{"formula": "orthorhombic Zr3VCN3", "sg": "Amm2", "xc": "GGA-PBE", "density [g/cm³]": 6.787, "mean distance to the nearest neighbour [Å]": 2.221, "lattice constant a [Å]": 3.201, "lattice constant b [Å]": 9.068, "lattice constant c [Å]": 6.383, "mean distance from the Zr site to its 6 nearest neighbours [Å]": 2.277}
{"formula": "trigonal Cs2Sb2Al2O7", "sg": "P-3m1", "xc": "r²SCAN+rVV10", "remark": "doubtful", "hole mass (harmonic mean over directions) [m_e]": 7.230}
{"formula": "rhombohedral InGaZnO4", "sg": "R3m", "case": "-1.5% biaxial strain in the (0001) plane", "xc": "HSE03", "calculated smallest direct gap [eV]": 2.573, "measured": "unstrained InGaZnO4 (R-3m): band gap 3.27 eV (powder, optical gap)"}
{"formula": "tetragonal CuCr2TeS2Cl", "sg": "P4_1", "xc": "r²SCAN", "density [g/cm³]": 4.66, "energy above competing phases [meV/atom]": 52, "cohesive energy [eV/atom]": 3.72}
{"formula": "rhombohedral ordered Sc0.5Al0.5N", "sg": "R3m", "case": "+0.8% uniaxial strain along [1-100]", "xc": "GGA-PBEsol", "mean transverse strain [%]": -0.227}
{"formula": "Ag", "sg": "Fm-3m", "case": "+0.75% biaxial strain in the (001) plane", "xc": "GGA-PBEsol", "remark": "doubtful: the k-mesh, or the interpolation on it, may be too coarse", "volume [Å³ per atom]": 16.7, "measured": "unstrained Ag (Fm-3m): volume 16.87 Å³/atom (diffraction)"}
{"formula": "MgVB4", "sg": "Pmmm", "case": "no spin", "xc": "r²SCAN", "bulk modulus [GPa]": 218}
{"formula": "NiAs-type IrSn", "xc": "r²SCAN", "resistivity times mean free path, ρλ (in the basal plane) [10⁻¹⁶ Ω m²]": 10.01, "resistivity times mean free path, ρλ (along c) [10⁻¹⁶ Ω m²]": 14.68}